Computed values

We ran r2SCAN on Zn₃NiMg₂ (space group R3̄m) and found that its distance to the convex hull is 0.0 meV/atom, its cohesion energy is 2.33 eV per atom, its DOS at E_F is 0.29 per eV per atom, its γ_band is 4.14 mJ/(mol K²) and its calculated density is 5.62 g/cm^3.
When silver copper sulfide (AgCuS) (space group Cmcm) is calculated with r2SCAN, the vibrational contribution to the entropy at 50 K is 26.7 J/(mol K), the vibrational contribution to the entropy at 100 K is 55.8 J/(mol K), the vibrational contribution to the entropy at 200 K is 96.3 J/(mol K), the vibrational contribution to the entropy at 298 K is 123.3 J/(mol K), the vibrational contribution to the entropy at 600 K is 174.0 J/(mol K) and the vibrational contribution to the entropy at 1000 K is 211.8 J/(mol K).
When NiIr₂O₆ (space group P4₂/mnm) is calculated with PBEsol+DMFT, the linear specific heat coefficient γ is 23.355 mJ/(mol K²).
When Cr2B (space group I4/mcm) is calculated with PBEsol+DMFT, the linear specific heat coefficient γ is 7.707 mJ/(mol K²). Experiment gives Cr2B (Fddd) a Sommerfeld coefficient of 11.1 mJ/(mol K²) (from 2 to 10 K, from the heat capacity, on a polycrystal).
When IrNi₃Zr₂Si₄ (space group P4̄m2) is calculated with r2SCAN, the distance to the convex hull is 2 meV/atom, the cohesion energy is 6.00 eV per atom, the DOS at E_F is 0.28 per eV per atom, the γ_band is 6.6 mJ/(mol K²), the calculated density is 7.88 g/cm^3 and the SOC-corrected formation energy is -0.884 eV per atom.
We ran r2SCAN on Ti2Mn3Ge (space group R-3m) and found that its distance to the convex hull is 79 meV/atom, its cohesion energy is 4.09 eV per atom, its DOS at E_F is 0.63 per eV per atom, its γ_band is 9.00 mJ/(mol K²) and its calculated density is 6.47 g/cm^3.
When Ga₉Ni₂Ba (space group P6/mmm) is calculated with r2SCAN, the distance to the convex hull is 73 meV/atom, the cohesion energy is 3.40 eV per atom, the DOS at E_F is 0.34 per eV per atom, the γ_band is 9.7 mJ/(mol K²) and the calculated density is 6.79 g/cm^3.
We ran PBEsol+DMFT on FeCo2B (space group Pna21) and found that its linear specific heat coefficient γ is 47.20 mJ/(mol K²).
We ran r2SCAN on AgTe₂O₆ (space group P3̄1m) and found that its distance to the convex hull is 90 meV/atom, its cohesion energy is 3.49 eV per atom, its DOS at E_F is 0.16 per eV per atom, its γ_band is 3.42 mJ/(mol K²), its calculated density is 5.94 g/cm^3 and its SOC-corrected formation energy is -0.754 eV per atom.
We ran r2SCAN on Al₃Ir (space group P6₃/mmc) and found that its 300 K volume is 15.44 Å3/atom, its density at room temperature is 7.34 g/cm^3, its static bulk modulus is 165 GPa, its bulk modulus K at T = 0 K is 162 GPa, its bulk modulus K at room temperature is 159 GPa and its heat capacity at constant pressure (T = 300 K) is 89.2 J/(mol K).
We ran PBEsol on Mo₂V (space group I4/mmm) and found that its absolute entropy at 298.15 K is 78.60 J/(mol K).
When SnBiLaO₆ (space group P3̄1c) is calculated with r2SCAN, the C_V at 50 K is 36.0 J/(mol K), the C_V at 100 K is 80.1 J/(mol K), the C_V at 200 K is 143.1 J/(mol K), the C_V at 298 K is 177.3 J/(mol K), the C_V at 600 K is 210.6 J/(mol K) and the C_V at 1000 K is 219.6 J/(mol K).